Q: What does r2SCAN+U give for Sr₂Cu(BO₃)₂ (space group C2/m, #12)?
A: The mean-field estimate of the ordering temperature is 130 K, the Curie-Weiss temperature θCW is -130 K, the width of the magnon spectrum is 67 meV and the maximum magnon propagation speed is 51 km s⁻¹.

Task: estimate the r2SCAN+rVV10 result for In5SnSb3Te (space group C2221).
Answer: atomic volume 35.1 Å3/atom

Task: estimate the r²SCAN result for SrCa₄Ag₂ (space group P2₁/m, #11).
Answer: formation energy -0.16 eV per atom

Q: What does r2SCAN+rVV10 give for the (112̄0) surface of MgZn₄Te₅ (space group P3m1, #156)?
A: The surface ionization energy is 5.58 eV.

Q: What does MACE-MPA-0 (machine-learned potential) give for RuNi₂Zn₃ (space group P4/mmm, #123)?
A: The lowest q = 0 optical phonon frequency ν_opt (minus sign if imaginary) is 106.2 cm⁻¹.

Q: What does r²SCAN give for RhLiZnGa (space group P1̄, #2) (superlattice period 2 + 2)?
A: The formation energy is -0.46 eV per atom.

Task: estimate the r²SCAN result for Ca₂TiRuO₆ (space group P2₁/c, #14).
Answer: net magnetic moment μ 0.20 μ_B/atom

Q: What does r2SCAN+rVV10 give for I4/m Hf5Te4(110) on Pnma Sb2S3(100)?
A: The minimum atom–atom distance between film and substrate is 2.44 Å and the interface dipole barrier is -1.09 eV.

Q: What does r²SCAN give for Y₂Cu₇Ga₃ (space group P2/m, #10)?
A: The real dielectric function ε1(633 nm) is -7.8 and the ε″(633 nm) is 8.6.

Q: What does r2SCAN+rVV10 give for Y₆BiSb₃Te₂ (space group C2/m, #12)?
A: The CIELAB lightness L* is 65, the a* value is -3, the b* (CIELAB color) is -3 and the chroma in the CIE L*a*b* colour space is 4.

Q: What does r2SCAN shifted to the HSE06 gap give for LuAl₃C₃ (space group P6₃/mmc, #194)?
A: The calculated offset of the absorption onset above the band gap is 1.31 eV, the direct-transition absorption onset at α = 10 × 10⁴ cm⁻¹ is 2.35 eV, the linear absorption coefficient (direct transitions, 589 nm) is 3.8 per μm and the limiting efficiency of a 0.5-micrometre-thick solar cell based on the direct absorption spectrum is 5.1 %.

Task: estimate the r²SCAN result for Zr₄Ti₂Ga₃N₃ (space group C2/c, #15).
Answer: occupation n_4d per Zr atom 2.8, EF-referenced center of mass of the occupied Zr 4d partial DOS -2.94 eV, occupation n_3d per Ti atom 2.7, EF-referenced center of mass of the occupied Ti 3d partial DOS -2.49 eV, occupation n_4s per Ga atom 1.2 and EF-referenced center of mass of the occupied Ga 4s partial DOS -6.45 eV

Task: estimate the r²SCAN result for WMo₂Cr (space group P4mm, #99).
Answer: reflectance at a wavelength of 450 nm 59 %, reflectance at a wavelength of 550 nm 60 %, reflectance at a wavelength of 633 nm 58 % and reflectance at a wavelength of 650 nm 58 %

Task: estimate the r2SCAN+U result for Sr2FeAs2O6 (space group C2/m).
Answer: ΔE_hull 157 meV atom⁻¹ and D_calc 5.04 g cm⁻³

Task: estimate the r2SCAN+D3(BJ) result for germanium phosphide (space group P3̄m1, #164) (remark: doubtful: it relaxed to a cell whose proportions differ from the given one's by over 8%).
Answer: atomic volume 21.5 Å3/atom
In the lab, GeP (C2/m) shows a volume of 20.75 Å³/atom (90 K, diffraction).

Q: What does r2SCAN+U give for K₂Ni₃F₈ (space group P2₁/c, #14)?
A: The G is 21 GPa and the modulus of elasticity in tension is 56 GPa.